DFT results

* UHfO<sub>4</sub> (R-3m, no. 166): r²SCAN+U theoretical smallest direct band-gap energy E<sub>g</sub>,dir 1.32 eV
* MnTaTe4 (P-3m1): r²SCAN+rVV10 mass density 7.56 g cm⁻³, decomposition energy ΔE<sub>d</sub> (compound minus competing phases) 32 meV atom⁻¹, crystal binding energy relative to isolated atoms 4.02 eV/atom, density of states at the Fermi energy 0.47 per eV per atom
* thallous selenate (C2, no. 5): r²SCAN+rVV10 G-modulus 12 GPa, tensile modulus 31 GPa
* RbLiHgCl<sub>4</sub> (Ama2, no. 40): r²SCAN+rVV10 E<sub>f</sub> -1.62 eV/atom
* BeB<sub>2</sub>O<sub>4</sub> (P2<sub>1</sub>/m, no. 11): PBE E<sub>f</sub> -2.46 eV/atom
* Mn<sub>4</sub>AsCl<sub>5</sub> (P-1, no. 2): r²SCAN+U+rVV10 largest atomic magnetic moment 4.42 Bohr magnetons, magnetization 0.00 T, energy of the lowest non-ferromagnetic order relative to the ferromagnetic state -79 meV per magnetic atom
* SrBi2Ta2O9 (I4/mmm), -1% biaxial strain in the (001) plane: PET-OMAD-S (machine-learned potential) atomic volume 13.2 Å³/atom; vs expt.: unstrained SrBi2Ta2O9 (I4/mmm): volume 13.85 Å³/atom (diffraction)
* aurous chloride (P4<sub>2</sub>/ncm, no. 138): r²SCAN+rVV10 E<sub>f</sub> -0.30 eV/atom; vs expt.: AuCl (I41/amd): formation enthalpy -35 kJ/mol, or -0.18 eV/atom (298 K, thermochemical tables)
* KScTe<sub>2</sub> (R-3m, no. 166): LAK hole effective mass (harmonic mean over directions) 0.341 m_0, G<sub>VRH</sub> 21.74 GPa, polycrystalline Young's modulus (Hill) 53.47 GPa, second-order elastic constant C<sub>11</sub> 65.34 GPa, second-order elastic constant C<sub>12</sub> 18.70 GPa
* LiTl2RhCl6 (P-3m1): r²SCAN+rVV10 mass density 5.13 g cm⁻³, decomposition energy ΔE<sub>d</sub> (compound minus competing phases) -7 meV atom⁻¹, crystal binding energy relative to isolated atoms 3.32 eV/atom
* yttrium triamide (P6<sub>3</sub>, no. 173): the Bethe-Salpeter equation (on r²SCAN's bands) lowest singlet exciton binding energy from the Bethe–Salpeter equation 0.782 eV, first bright exciton energy above S<sub>1</sub> 3 meV, energy spacing from the lowest singlet exciton (S<sub>1</sub>) to the first nondark one 3 meV, first bright exciton's total oscillator strength 1.94 per nm³, f<sub>osc</sub> (first bright exciton, optimal polarization) 5.8 per nm³, energy of the lowest singlet exciton relative to the lowest triplet 84.0 meV
* KLuTi<sub>2</sub>O<sub>6</sub> (R-3, no. 148): r²SCAN+U theoretical smallest direct band-gap energy E<sub>g</sub>,dir 4.02 eV